Na2Ba2UO2S4 (space group P-1), N dopant on a S site (N_S), site 2i at 0.1 0.2 0.62, in the growth that favours it most by r²SCAN with HSE06 band edges -> E_form (E_F at midgap) 3.25 eV
Sc2In3 (space group Fdd2) by r2SCAN -> L* 77, color coordinate a* 2, color parameter b* 1, CIE 1976 a,b chroma 2
Rb2Li2TiS4 (space group P42/mcm) by r²SCAN+rVV10 -> effective mass of electrons in the (001) plane 1.8 m_e, m_e* along c 3.3 m_e
Pt substituting for Al at the Al(001)/Si(001) interface, 1.69×10¹⁴ per cm² by r2SCAN (remark: an idealized interface; this method failed its lab check) -> n-type Schottky barrier height 0.61 eV, barrier height for hole injection from the contact 0.17 eV
AgC2N3 (space group Pnma), -1% uniaxial strain along [001] by PBEsol -> volume per atom 15.3 Å³/atom [experimental value: unstrained AgC2N3 (Pnma): volume = 14.53 Å³/atom (diffraction)]
Ti5GaGe3 (space group P63/mcm) by r2SCAN -> abs(C_Q) for Ga 9.79 MHz, highest zero-field quadrupole resonance frequency of the Ga nuclei 4.90 MHz
C14H14N8NiO2 (space group P21/c) by r²SCAN+rVV10 -> saturation magnetization 0.063 T
CuAg7 (space group R-3m) by r2SCAN -> density of states at the Fermi energy 0.26 per eV per atom
Cu2InFeSe4 (space group I-42m), Cd dopant on a Cu site (Cd_Cu), 1 in 8 by AM05 (remark: doubtful: it includes the strain energy of another functional's geometry) -> energy of substitution -0.52 eV
CaSc2Cu9 (space group R-3m) by r2SCAN -> ε_2^inter(3 eV) 8.3, ε_2^inter(5 eV) 5.3
BaBeSiO4 (space group Cm) by PBEsol -> ε_s 9.8
Sc2AgSe (space group Cmcm) by r2SCAN -> elastic modulus c11 123 GPa, elastic modulus c12 41.7 GPa, elastic modulus c13 83.6 GPa, elastic modulus c22 168 GPa, elastic modulus c23 54.7 GPa, elastic modulus c33 127 GPa
Y3ScS6 (space group P21/m) by r2SCAN -> elastic modulus c44 35.1 GPa, elastic modulus c55 42.3 GPa, elastic modulus c66 32.3 GPa, elastic modulus c15 -0.3 GPa, elastic modulus c25 -0.8 GPa, elastic modulus c35 -6.4 GPa
cubic In2O3, complex formed by a H interstitial defect and the O vacancy (H_i–V_O) by r2SCAN -> complex binding energy (positive if bound) for V_O^{2+} + H_i^{+} → (V_O–H_i)^{3+} -0.56 eV
TlSrAlF6 (space group Imma) by HSE06 -> calculated smallest direct band-gap energy E_g,dir 6.61 eV, calculated energy gap including spin-orbit interaction 6.21 eV, calculated minimum direct band gap with spin-orbit coupling 6.36 eV
DyTm2N3 (space group P-3m1) by HSE06 (remark: 4f levels left out) -> calculated smallest direct band-gap energy E_g,dir 1.45 eV
R-3m Bi2Te3(0001) on I4/mcm TlInTe2(100) by r²SCAN+rVV10 -> work of separation (WoS) 0.223 J/m2, shortest interatomic distance across the interface 3.73 Å, potential step due to the interface dipole 0.0176 eV
Ca11(CN2)2N6 (space group P42/mnm) by r2SCAN -> density ρ 2.68 g cm⁻³, energy above the convex hull of competing phases 3 meV/atom, energy of cohesion 4.74 eV atom⁻¹
YRuH6 (space group C2/m) by PBEsol -> calculated band-gap energy 0.00 eV
SrAg2In3 (space group C2/m), (11-3)-oriented surface by r2SCAN -> surface formation energy 0.61 J/m2
TbNi2P2 (space group I4/mmm) by SevenNet-0 (machine-learned potential) -> formation energy per atom -1.03 eV atom⁻¹
Rb2CrBr2Cl2 (space group Cmce) by r²SCAN+U+rVV10 -> calculated band-gap energy 1.27 eV
ScWN3 (space group C2/m), on the lattice of YWN3 by MS-PBEl -> calculated band-gap energy 0.84 eV
LaAg4Au (space group F-43m) by r2SCAN -> unscreened free-carrier plasma energy ħω_p 3.04 eV, lowest plasmon frequency 9.66 eV, localized surface plasmon resonance quality factor −ε_1/ε_2 at 633 nm 0.47, solar-weighted absorptance of an optically thick sample 39 %, daylight transmission at 10 nm thickness 33 %, average interband contribution to Im(ε) in the 800–2500 nm range 37
HfSi2–AlGaN2(000-1) interface by r2SCAN -> γ_int 0.20 J/m2
Cu2MgSiSe3S (space group Cm) by NEVPT2 -> ligand-field excitation energy to the ⁴T_1(F) state of cobalt(II) 0.752 eV, Co²⁺ ⁴T_1(P) band position 2.35 eV
Fr2CoF5 (space group Pmmm) by r²SCAN+U -> electron effective mass along [100] 35 m_e
HfNi2Al5 (space group I4/mmm) by r2SCAN -> average QTAIM atomic volume of Hf 16.9 Å^3, average QTAIM atomic volume of Ni 19.9 Å^3, average QTAIM atomic volume of Al 11.5 Å^3
LaIrSbO (space group P4/nmm) by r2SCAN -> G-modulus 49.2 GPa, Young's modulus E 126 GPa, Poisson's ratio ν 0.28, density ρ 9.68 g cm⁻³, bulk modulus (K) 86.8 GPa, A^U 0.94
Rb2TlAlSb2 (space group Ibam) by r²SCAN+rVV10 -> average QTAIM atomic volume of Rb 31.9 Å^3, average QTAIM atomic volume of Tl 31.9 Å^3, average QTAIM atomic volume of Al 11.9 Å^3, average QTAIM atomic volume of Sb 53.6 Å^3
La2HfN2S2 (space group I4/mmm), holes by HSE06 + SOC -> Seebeck coefficient at 300 K and a carrier concentration of 1e+18 cm⁻³ 441 uV/K, Seebeck coefficient at 300 K and a carrier concentration of 1e+19 cm⁻³ 250 uV/K, Seebeck coefficient at 300 K and a carrier concentration of 1e+20 cm⁻³ 91 uV/K, Seebeck coefficient at 300 K and a carrier concentration of 1e+21 cm⁻³ 28 uV/K
KAuF6 (space group R-3m) by r²SCAN shifted to the HSE06 gap -> RI at 589 nm (polarization ⊥ c) 1.70, RI at 589 nm (along c) 1.75